CdBeSSe (P3m1), (0001) in-plane biaxial strain of -1.5% by GLLB-SC => electron effective mass m* 0.20 m_e
Sc₂Ra₃O₆ (Pc) by r2SCAN => total magnetic moment per atom 0.0 μ_B/atom
NiY₃ (Pnma) by r2SCAN => volume per atom 27 Å³ per atom
MoCoB (Pnma) by r2SCAN+rVV10 => ρ_calc 9.16 g/cc, signed distance to the hull of all other phases (positive above) 2 meV atom⁻¹, cohesive energy 6.16 eV per atom, N(E_F) 0.26 per eV per atom
Rh₃Te₈ (P2/m) by PBEsol => ρ_calc 8.08 g/cc, N(E_F) 0.51 per eV per atom
rock-salt SnTe (Fm-3m), at 1.5 GPa by r2SCAN+SOC => volume per atom 31 Å³ per atom; vs experimental value: SnTe (Fm-3m) at ambient pressure: volume 31.45 Å³/atom (diffraction)
NdOBr (P4/nmm) by r2SCAN+D4 => min. optical phonon freq. (Γ point) 88 cm^-1, max. Gamma-point phonon frequency (incl. LO/TO splitting) 553 cm^-1, smallest principal static dielectric constant 9.17
PbSn₂Cd₃Au₉ (R3) by revPBE => volume per atom 23 Å³ per atom
AlNi (P6̄m2), lattice fixed to that of AgAl by PBE => frequency of the lowest Γ-point optical mode (negative values denote imaginary frequencies) 104.6 cm^-1
Ru₂Cs₃O₈ (R3̄m), double counting: following, kelvin: 600 by PBEsol+DMFT at 600 K, paramagnetic => paramagnetic DMFT band gap 0.0 eV, DMFT long-time local moment along one axis in the paramagnetic state, maximum over sites 0.9 μ_B, maximum root-mean-square z component of the instantaneous local moment in DMFT 1.82 μ_B
Cu₂STe (P4mm), ultrathin sheet, 1L nanosheet by PBE+D3 => cleavage energy 0.7 J/m^2
Sc2Hf (P-6m2) by r2SCAN => heat of formation 0.1 eV per atom
VCsF₄ (P4/mmm) by r2SCAN+U => ρ_calc 4.23 g/cc, signed distance to the hull of all other phases (positive above) 6 meV atom⁻¹
Sn₃InCaSb₃ (Pm3̄m) by r2SCAN+rVV10 => volume per atom 29 Å³ per atom
InOBr (P4/nmm), (001) surface by band alignment in G0W0 (on r2SCAN's bands) => surface G0W0 ionization potential 8.92 eV, depth of the G0W0 conduction band minimum below the vacuum level at the most stable surface 5.59 eV
Co₅Mn₄Li₃Ge₄ (P4̄3m) by PBE => ρ_calc 7.23 g/cc, signed distance to the hull of all other phases (positive above) 64 meV atom⁻¹, cohesive energy 3.96 eV per atom, N(E_F) 0.58 per eV per atom